[DFT (r2SCAN)] stannite copper manganese tin sulfide: magnetic moment = 0.00 μB/atom [experiment: saturation moment per atom = 0.5875 μB (in a saturating field, 1.4 K, vibrating-sample magnetometry)]
[mBJ] Co1 Ga2 S1 Se3 (space group P1) (remark: not the ground state): magnetic moment = 0.43 μB/atom
[DFT (r2SCAN)] F1 Li4 N1 O3 U1 (space group Cm): magnetic moment = 0.00 μB/atom
[rev-vdW-DF2] Al1 Cu5 La12 S25 Si3 Te3 (space group P1): magnetic moment = 0.00 μB/atom
[DFT (r2SCAN)] potassium sodium osmium oxide (K3Na2OsO6) (space group C2/m): magnetic moment = 0.00 μB/atom
[rev-vdW-DF2] barium vanadium trisulfide (space group Pm-3m) (remark: doubtful): magnetic moment = 0.06 μB/atom
[r²SCAN+rVV10] barium strontium bismuth fluoride (Ba2Sr4Bi3F2) (space group I4/mmm): magnetic moment = 0.06 μB/atom
[DFT (r2SCAN)] BaSiN2 (space group Cmce): magnetic moment = 0.00 μB/atom
[BEEF-vdW] Ca3Pd12Ag (space group Im-3m): magnetic moment = 0.00 μB/atom
[DFT (r2SCAN)] O13 Pb4 Rh1 Sb3 (space group R3m): magnetic moment = 0.00 μB/atom
[DFT (r2SCAN)] cesium potassium scandium fluoride (Cs3K2ScF9) (space group P-3m1): magnetic moment = 0.07 μB/atom
[r²SCAN+U+rVV10] C2H14F2Fe2N2O10S2 (space group P-1): magnetic moment = 0.00 μB/atom
[r²SCAN+rVV10] Cl10 H30 N10 Re1 Ru2 (space group C2/m): magnetic moment = 0.00 μB/atom
[DFT (r2SCAN)] Pb4O7 (space group Fd-3m): magnetic moment = 0.00 μB/atom
[r²SCAN+rVV10] K3Ag3Sb2 (space group R-3m): magnetic moment = 0.00 μB/atom
[r²SCAN+rVV10] Al1 Si1 Te1 (space group R-3m): magnetic moment = 0.00 μB/atom
[DFT (r2SCAN)] calcium cobalt arsenide (CaCoAs2) (space group P4/nmm): magnetic moment = 0.00 μB/atom
[DFT (r2SCAN)] CeCu4Ga4Al4 (space group I4/mmm) (remark: the magnetic order is undecided): magnetic moment = 0.00 μB/atom
[DFT (r2SCAN)] Gd1 Ge1 Si1 Zn2 (space group I4mm): magnetic moment = 1.42 μB/atom
[DFT (r2SCAN)] Pu-Pt compound PuPt2 (space group Fd-3m) (remark: the magnetic order is undecided): magnetic moment = 1.74 μB/atom
[hybrid DFT (HSE06)] Sr2SnS4 (space group Ama2): magnetic moment = 0.00 μB/atom
[HSE03] Co-Ni compound Co3Ni (space group R-3m), (11-20) surface plane, d_slab = 3.7 Å: magnetic moment = 1.75 μB/atom
[hybrid DFT (HSE06)] zinc cobalt selenide (ZnCoSe2) (space group P-4m2): magnetic moment = 0.00 μB/atom
[DFT (r2SCAN)] sodium cerium rhodium hydride (NaCeRhH6) (space group F-43m): magnetic moment = 0.00 μB/atom